Simulation summary

When trigonal BeAl₁₀Si₅C₄N₁₂ (P3m1, no. 156) is calculated with HSE06, the volume is 10.1 Å³/atom.
In the lab, Ti (P63/mmc) shows a volume of 17.64 Å³/atom (diffraction). We ran r2SCAN+rVV10 on α-Ti (P63/mmc) and found that its volume is 17.2 Å³/atom.
When orthorhombic BaInSb (Pnma, no. 62) is calculated with r2SCAN+rVV10, the volume is 36.1 Å³/atom.
We ran r²SCAN on orthorhombic CuMnZrS₄ (Imma, no. 74) and found that its volume is 19.2 Å³/atom.